First-principles data

tetragonal Cs2AgF5 (P4/mmm, No. 123)
functional: r2SCAN
formation energy per atom: -2.17 eV per atom

CuInTeS (Cc)
functional: r²SCAN+rVV10
elastic stiffness C11: 98.7 GPa
elastic stiffness C12: 35.2 GPa
elastic stiffness C13: 54.1 GPa
elastic stiffness C22: 98.4 GPa
elastic stiffness C23: 53.5 GPa
elastic stiffness C33: 82.8 GPa

orthorhombic Zr3Mn2Ga6 (Pmmn, No. 59), V_Ga⁰, Wyckoff position 4f at (0.01, 0.25, 0.55), in the Ga-rich limit
functional: r2SCAN
E_f: 1.58 eV

monoclinic CaZrGe2O7 (C2, No. 5)
functional: r2SCAN
remark: signs depend on the cell's orientation
ionic contribution to the clamped EO tensor element r43: -4.27 pm/V
ionic contribution to the clamped EO tensor element r41: 3.38 pm/V
ionic contribution to the clamped EO tensor element r32: -1.46 pm/V
ionic contribution to the clamped EO tensor element r61: 0.93 pm/V
ionic contribution to the clamped EO tensor element r52: 0.75 pm/V
ionic contribution to the clamped EO tensor element r63: 0.30 pm/V

monoclinic Ni5(TeO3)4Cl2 (C2/c, No. 15)
functional: HSE06
calculated electronic band gap: 4.27 eV

chalcopyrite-type BeSiP2
functional: r²SCAN shifted to the HSE06 gap
RI (long-wavelength limit): 2.91
high-frequency relative permittivity: 8.45
optical constant n at 589 nm: 3.11
birefringence Δn at long wavelengths: 0.004
birefringence at a wavelength of 589 nm: 0.009
lowest photon energy with direct absorption coefficient α_dir ≥ 1 μm⁻¹: 3.16 eV

orthorhombic Y7C3OI6 (Pmma, No. 51)
functional: r²SCAN+rVV10
total DOS at the Fermi energy calculated with SOC: 0.24 per eV per atom

monoclinic Sr6IrPd (C2/m, No. 12)
functional: r²SCAN+rVV10
modulus of elasticity in shear: 11.3 GPa
E-modulus: 28.1 GPa
Poisson's ratio σ: 0.25
mass density: 4.11 g cm⁻³
bulk modulus (K): 17.8 GPa
Ranganathan–Ostoja-Starzewski anisotropy index: 0.50

V2MoSi2 (P4/mbm)
functional: MACE-MPA-0 (machine-learned potential)
bulk modulus B: 217 GPa

Hf4ZnGaC2 (P-6m2)
functional: r2SCAN
real part of the dielectric function at 633 nm: -0.82
ε″(633 nm): 12

monoclinic Mg3Zn4Al2 (C2/m, No. 12)
functional: r2SCAN
unscreened plasma energy of the conduction electrons: 7.23 eV
minimum unscreened plasma energy over polarizations: 6.75 eV
energy of the lowest plasmon mode: 12.70 eV
localized surface plasmon resonance quality factor −ε_1/ε_2 at 633 nm: 0.71
solar-weighted absorptance of an optically thick sample: 21 %
daylight transmission at 10 nm thickness: 11 %

triclinic In3AlSb4 (P-1, No. 2), V_Sb⁰ (next to 2 Al and 4 In), 32-atom simulation cell, with respect to the elemental phases
functional: HSE06
remark: doubtful: it includes the strain energy of another functional's geometry
E_f: 0.19 eV

orthorhombic Cs3Fe2S4 (Pnma, No. 62)
functional: r²SCAN+rVV10
EFG V_zz (Fe): 8.46 ×10²¹ V/m²
η of the EFG at Fe: 0.16

hexagonal Sc2TeSeH2 (P-6m2, No. 187)
functional: PET-OMat-S (machine-learned potential)
Voigt–Reuss–Hill shear modulus: 57.57 GPa
polycrystalline Young's modulus (Hill): 138.1 GPa
elastic stiffness coefficient c11: 153.1 GPa
elastic stiffness coefficient c12: 37.93 GPa
elastic stiffness coefficient c13: 38.56 GPa
elastic stiffness coefficient c33: 153.2 GPa

monoclinic In4Ga3Sn (Pc, No. 7)
functional: r2SCAN
unscreened plasma frequency: 5.14 eV
square root of the mean-square Fermi velocity: 7.67 ×10⁵ m/s
ρ·λ: 15.5 ×10⁻¹⁶ Ω m²
min. plasma freq.: 4.98 eV
max. plasma freq.: 5.33 eV
resistivity scaling figure of merit ρλ for the best axis: 14.5 ×10⁻¹⁶ Ω m²

monoclinic BaAg2Sn2 (C2/m, No. 12)
functional: r2SCAN
EFG V_zz (Ba): 2.05 ×10²¹ V/m²
η of the EFG at Ba: 0.02
modulus of the barium nuclear quadrupole coupling e²Qq/h: 11.7 MHz
Ba NQR frequency ν_NQR (highest line): 5.84 MHz
EFG V_zz (Ag): -0.94 ×10²¹ V/m²
η of the EFG at Ag: 0.19

C5H9NO3S (P1)
functional: HSE06+D3(BJ)
average volume per atom: 9.3 Å^3/atom
expt.: volume = 9.70 Å³/atom (298 K, diffraction)

germanium/Zn0.3125Mg0.6875S0.8125Te0.1875 heterojunction, pseudomorphic on Ge(110)
functional: HSE06 + spin-orbit coupling
remark: this method failed a lab check: barrier for electrons
CBO (second layer − the first layer): 0.403 eV

Ag2TeSeS2 (Cmc21)
functional: r²SCAN+rVV10
average volume per atom: 25.9 Å^3/atom

stannite-type Cu2HgGeS4, (110)-oriented surface, terminated by a half-occupied layer of Cu over S, from the bulk band edges
functional: r2SCAN
surface electron affinity (EA): 5.18 eV

trigonal Hf3Rh2Ir (P-3m1, No. 164)
functional: r2SCAN
mass density: 14.9 g cm⁻³

HgIn4SnS8 (R3m)
functional: r2SCAN
L* (CIELAB colour): 58
colour parameter a*: 0.00
b*: -5
CIELAB chroma C*: 5

TmCuSn (P63/mmc)
functional: r2SCAN
mean Bader effective charge Q_B of Tm: 1.58 e
mean Bader effective charge Q_B of Cu: -0.55 e
mean Bader effective charge Q_B of Sn: -1.03 e

BaAgInF6 (P312), holes
functional: HSE06 + spin-orbit coupling
remark: The holes are so heavy that they may hop rather than move in bands, which the calculation assumes
Seebeck coefficient α for a doping density of 1e+18/cm³ at 600 K: 864 uV/K
Seebeck coefficient α for a doping density of 1e+19/cm³ at 600 K: 666 uV/K
Seebeck coefficient α for a doping density of 1e+20/cm³ at 600 K: 467 uV/K
Seebeck coefficient α for a doping density of 1e+21/cm³ at 600 K: 267 uV/K